First-principles data

Calculations on Ge1 Mg1 N2 (space group R-3m, no. 166) with PBEsol+D3 yield a volume of 9.5 Å³ per atom.
With r²SCAN+SOC, we obtain for Ag2 Au1 Ba1 Pt1 (space group I4mm, no. 107) a volume of 23.1 Å³ per atom.
Calculations on Fe1 O6 Ru2 (space group P4_2/mnm, no. 136) with r²SCAN+U yield a volume of 10.5 Å³ per atom.
Calculations on Cr2 N1 (space group I4_1/amd, no. 141) with PET-OMat-S (machine-learned potential) yield a volume of 9.7 Å³ per atom. In the lab, Cr2 N1 (P-31m) shows a volume of 9.97 Å³/atom (diffraction).
Calculations on Ag2 Co1 Mg8 (space group Immm, no. 71) with DFT (r2SCAN) yield a volume of 19.5 Å³ per atom.
With DFT (r2SCAN), we obtain for Cu4 Pd1 Pt1 Zn6 (space group I4/mmm, no. 139) a volume of 13.0 Å³ per atom.
With r²SCAN+rVV10, we obtain for C12H8CoN8 (space group P-1, no. 2) a volume of 10.1 Å³ per atom.
With DFT (r2SCAN), we obtain for Y5Ir3 (space group P4/ncc) a volume of 23.6 Å³ per atom.
With SevenNet-l3i5 (machine-learned potential), we obtain for O2 Sn1 (space group Fd-3m, no. 227) a volume of 15.4 Å³ per atom. Experimentally, O2 Sn1 (P42/mnm) has a volume of 11.91 Å³/atom (diffraction).
With DFT (r2SCAN), we obtain for Ag3 In2 Zn2 (space group P-1, no. 2) a volume of 18.8 Å³ per atom.
Calculations on Li1 S2 Sm1 (space group R-3m, no. 166) with DFT (PBEsol) yield a volume of 20.4 Å³ per atom.
With r²SCAN+rVV10, we obtain for Br7 Nb3 Po1 (space group P3m1, no. 156) a volume of 28.0 Å³ per atom.
Calculations on Bi4 Cd5 Sr1 (space group P-3m1, no. 164) with DFT (PBEsol) yield a volume of 30.0 Å³ per atom.
Calculations on C1 Mo1 W1 (space group Pca2_1, no. 29) (-0.8% uniaxial strain along [001]) with DFT (PBEsol) yield a volume of 12.2 Å³ per atom.
Calculations on PbTe (space group Pm-3m) with r²SCAN+rVV10 yield a volume of 31.1 Å³ per atom. When PbTe (Fm-3m) is measured, the volume is 33.90 Å³/atom (diffraction).
With PET-OMAD-S (machine-learned potential), we obtain for Mg1 N1 Y3 (space group Pm-3m, no. 221) (-1.5% biaxial strain in the (001) plane) a volume of 21.8 Å³ per atom.